BiTlF6 in R-3
functional: r²SCAN
remark: doubtful: it relaxed to a cell whose proportions differ from the given one's by over 8%
lowest ω_opt(Γ) (< 0 if imaginary): 60.57 cm-1
average high-frequency dielectric constant: 2.899
long-wavelength index of refraction (isotropic average): 1.703

RaPbSi2O6 in Cmcm
functional: r²SCAN
vibrational free energy F_vib at T = 50 K: 77 meV per atom
vibrational free energy F_vib at T = 100 K: 74 meV per atom
vibrational free energy F_vib at T = 200 K: 61 meV per atom
vibrational free energy F_vib at T = 298 K: 41 meV per atom
vibrational free energy F_vib at T = 600 K: -53 meV per atom
vibrational free energy F_vib at T = 1000 K: -231 meV per atom

Nb2Mo2CN3 in P3m1
functional: r²SCAN
a: 2.922 Å
unit cell dimension c: 11.50 Å
crystallographic density Dx: 8.431 g/cc
mean NN distance: 2.181 Å
shortest C–neighbor distance in the first coordination shell: 2.221 Å
largest C–ligand distance in the first coordination shell: 2.225 Å

Sc2NbGa3 in Cmmm
functional: r²SCAN
unsigned quadrupole coupling constant (QCC) of Nb: 35.2 MHz
highest nuclear quadrupole resonance frequency of niobium: 5.39 MHz

LaAu8Zn4 in I4/mmm
functional: r²SCAN
product of resistivity and electron mean free path along the least favourable axis: 13.5 ×10⁻¹⁶ Ω m²

niobium monosulfide/silicon(001) interface
functional: r2SCAN with HSE06 band edges
remark: this method failed its lab check
ΦBn: 0.30 eV
ΦBp: 0.82 eV

Rb2InP2S7 in C2/m
functional: r²SCAN
r2SCAN-calculated gap in the absence of spin-orbit effects: 2.29 eV
expt.: Rb2InP2S7 (alpha, monoclinic P2_1/n, P21/c): band gap = 3.23 eV (powder, 300 K, UV-vis diffuse reflectance)

Mg2CuZn3 in R-3m
functional: r²SCAN
remark: metallic, and in good metals electrons carry most of the heat
bulk/shear modulus ratio: 1.47
longitudinal wave velocity: 5.40 km s⁻¹
transverse sound velocity: 3.23 km s⁻¹
average sound speed v_avg: 3.57 km s⁻¹
Debye temperature θD: 428 K
minimum lattice thermal conductivity: 1.1 W/(m·K)